Formula  Space group  experiment  Theory  Bulk modulus (Reuss bound) at room temperature calculated with r²SCAN [GPa]
magnesium cobaltite  R3m, No. 160  -  r2SCAN, Reuss's bound at 300 K  190.6
gallium orthoarsenate  P21/c, No. 14  -  r2SCAN, Reuss's bound at 300 K  200.6
DyIr6B4  P6/mmm, No. 191  -  r2SCAN, Reuss's bound at 300 K  243.1
Cu2ScO4  C2/c, No. 15  -  r2SCAN, Reuss's bound at 300 K  177.1
Sc4C3  I-43d, No. 220  bulk modulus = 157 GPa  r2SCAN, Reuss's bound at 300 K  113.0
Na2PtS2  Cmc21  -  r2SCAN+rVV10, Reuss's bound at 300 K  40.8